DFT results

According to r²SCAN+U, FMnO$_{3}$Sr$_{2}$ (space group P4/nmm) has a first-order pressure coefficient of the electronic gap of 15.7 meV/GPa, a calculated band gap volume deformation potential of -1.81 eV, a calculated a$_{V}$ (lowest direct gap) of -1.82 eV, a d ln M/d ln V of 0.21 and a hydrostatic bulk modulus of 116 GPa.

According to r²SCAN+rVV10, AlBa$_{2}$BiSe$_{5}$ (space group Cmc2$_{1}$) has a first-order pressure coefficient of the electronic gap of -18.8 meV/GPa, a calculated band gap volume deformation potential of 0.77 eV, a calculated a$_{V}$ (lowest direct gap) of -0.14 eV and a hydrostatic bulk modulus of 40.6 GPa.

At the r²SCAN+rVV10 level, C$_{6}$H$_{8}$Cl$_{2}$N$_{4}$S$_{2}$ (space group P2$_{1}$/c) shows a first-order pressure coefficient of the electronic gap of -81.7 meV/GPa, a calculated band gap volume deformation potential of 1.33 eV, a calculated a$_{V}$ (lowest direct gap) of 1.57 eV and a hydrostatic bulk modulus of 16.3 GPa.

At the r²SCAN+rVV10 level, MgPSeS₂ (space group C2/m) shows a first-order pressure coefficient of the electronic gap of -50.8 meV/GPa, a calculated band gap volume deformation potential of 1.15 eV, a calculated a$_{V}$ (lowest direct gap) of 1.07 eV and a hydrostatic bulk modulus of 22.6 GPa.

At the DFT-r2SCAN level, BaCuLaO$_{6}$Ru (space group P1) shows a first-order pressure coefficient of the electronic gap of -13.3 meV/GPa, a calculated band gap volume deformation potential of 1.92 eV, a calculated a$_{V}$ (lowest direct gap) of 1.75 eV, a d ln M/d ln V of 0.09 and a hydrostatic bulk modulus of 144 GPa.

At the DFT-r2SCAN level, BaBiInO$_{6}$Sr (space group F$\bar{4}$3m) shows a first-order pressure coefficient of the electronic gap of 74.9 meV/GPa, a calculated band gap volume deformation potential of -10.1 eV, a calculated a$_{V}$ (lowest direct gap) of -10.1 eV and a hydrostatic bulk modulus of 135 GPa.

According to DFT-r2SCAN, O$_{11}$SrTa$_{4}$ (space group P6$_{3}$22) has a first-order pressure coefficient of the electronic gap of 21.5 meV/GPa, a calculated band gap volume deformation potential of -3.99 eV, a calculated a$_{V}$ (lowest direct gap) of -3.97 eV and a hydrostatic bulk modulus of 186 GPa.

At the DFT-r2SCAN level, Y6CrO12 (space group R-3) shows a first-order pressure coefficient of the electronic gap of -13.9 meV/GPa, a calculated band gap volume deformation potential of 2.15 eV, a calculated a$_{V}$ (lowest direct gap) of 1.56 eV and a hydrostatic bulk modulus of 155 GPa.

At the DFT-r2SCAN level, Ca2SiO4 (space group P21/m) shows a first-order pressure coefficient of the electronic gap of 31.5 meV/GPa, a calculated band gap volume deformation potential of -3.22 eV, a calculated a$_{V}$ (lowest direct gap) of -3.22 eV and a hydrostatic bulk modulus of 102 GPa. Experiment gives Ca2SiO4 (P21/c) a bulk modulus of 103 GPa (powder).

At the r²SCAN+rVV10 level, C$_{4}$H$_{7}$ON (space group P$\bar{1}$) shows a first-order pressure coefficient of the electronic gap of -16.6 meV/GPa, a calculated band gap volume deformation potential of 0.20 eV and a hydrostatic bulk modulus of 12.3 GPa.

At the r²SCAN+rVV10 level, C$_{16}$H$_{12}$Cd$_{3}$N$_{2}$O$_{16}$ (space group P$\bar{1}$) shows a first-order pressure coefficient of the electronic gap of -22.9 meV/GPa, a calculated band gap volume deformation potential of 0.66 eV, a calculated a$_{V}$ (lowest direct gap) of 1.16 eV and a hydrostatic bulk modulus of 28.7 GPa.

According to r²SCAN+rVV10, InSe$_{3}$Sn (space group P$\bar{3}$1m) has a first-order pressure coefficient of the electronic gap of -82.7 meV/GPa, a calculated band gap volume deformation potential of 2.03 eV, a calculated a$_{V}$ (lowest direct gap) of -0.09 eV and a hydrostatic bulk modulus of 24.5 GPa.

According to DFT-r2SCAN, AlCr$_{3}$Se$_{8}$Zn$_{2}$ (space group R$\bar{3}$m) has a first-order pressure coefficient of the electronic gap of 6.2 meV/GPa, a calculated band gap volume deformation potential of -0.48 eV, a d ln M/d ln V of 0.45 and a hydrostatic bulk modulus of 77.5 GPa.

According to r²SCAN+rVV10, GeMnS$_{3}$ (space group P2$_{1}$/c) has a first-order pressure coefficient of the electronic gap of -72.7 meV/GPa, a calculated band gap volume deformation potential of 1.15 eV, a calculated a$_{V}$ (lowest direct gap) of 2.19 eV, a d ln M/d ln V of 0.06 and a hydrostatic bulk modulus of 15.8 GPa.

According to DFT-r2SCAN, AgCoS$_{2}$ (space group P6$_{3}$/mmc) has a first-order pressure coefficient of the electronic gap of -17.3 meV/GPa, a calculated band gap volume deformation potential of 1.68 eV, a calculated a$_{V}$ (lowest direct gap) of 0.61 eV and a hydrostatic bulk modulus of 97.3 GPa.

According to r²SCAN+U, CrO$_{5}$P (space group Cc) has a first-order pressure coefficient of the electronic gap of -25.0 meV/GPa, a calculated band gap volume deformation potential of 1.00 eV, a calculated a$_{V}$ (lowest direct gap) of 0.98 eV, a d ln M/d ln V of 0.04 and a hydrostatic bulk modulus of 39.9 GPa.

At the r²SCAN+rVV10 level, PbSnTe$_{2}$ (space group R3m) shows a first-order pressure coefficient of the electronic gap of -283 meV/GPa, a calculated band gap volume deformation potential of 8.06 eV and a hydrostatic bulk modulus of 28.5 GPa.

According to r²SCAN+rVV10, Ag$_{2}$AsPSe$_{4}$ (space group P1) has a first-order pressure coefficient of the electronic gap of -94.3 meV/GPa, a calculated band gap volume deformation potential of 1.81 eV, a calculated a$_{V}$ (lowest direct gap) of 0.90 eV and a hydrostatic bulk modulus of 19.2 GPa.

At the DFT-r2SCAN level, AlCa$_{2}$GeP (space group P2$_{1}$/m) shows a first-order pressure coefficient of the electronic gap of -21.7 meV/GPa, a calculated band gap volume deformation potential of 1.17 eV, a calculated a$_{V}$ (lowest direct gap) of 1.17 eV and a hydrostatic bulk modulus of 53.8 GPa.

According to DFT-r2SCAN, EuO$_{4}$Sb (space group P2$_{1}$/c) has a first-order pressure coefficient of the electronic gap of 8.3 meV/GPa, a calculated band gap volume deformation potential of -1.24 eV, a calculated a$_{V}$ (lowest direct gap) of -1.18 eV, a d ln M/d ln V of 0.14 and a hydrostatic bulk modulus of 150 GPa.

At the r²SCAN+rVV10 level, C$_{8}$H$_{16}$N$_{2}$O$_{3}$ (space group P$\bar{1}$) shows a first-order pressure coefficient of the electronic gap of -11.9 meV/GPa, a calculated band gap volume deformation potential of 0.18 eV, a calculated a$_{V}$ (lowest direct gap) of 0.74 eV and a hydrostatic bulk modulus of 14.9 GPa.

At the r²SCAN+rVV10 level, Te2Se (space group P63mc) shows a first-order pressure coefficient of the electronic gap of -95.4 meV/GPa, a calculated band gap volume deformation potential of 2.44 eV, a calculated a$_{V}$ (lowest direct gap) of 1.85 eV and a hydrostatic bulk modulus of 25.6 GPa.

At the DFT-r2SCAN level, O$_{2}$Rb$_{2}$ (space group Immm) shows a first-order pressure coefficient of the electronic gap of 80.7 meV/GPa, a calculated band gap volume deformation potential of -2.38 eV, a calculated a$_{V}$ (lowest direct gap) of -2.70 eV and a hydrostatic bulk modulus of 29.4 GPa.

At the r²SCAN+U level, NiO$_{3}$Se (space group Pnma) shows a first-order pressure coefficient of the electronic gap of 15.8 meV/GPa, a calculated band gap volume deformation potential of -1.80 eV, a calculated a$_{V}$ (lowest direct gap) of -1.92 eV, a d ln M/d ln V of 0.05 and a hydrostatic bulk modulus of 114 GPa.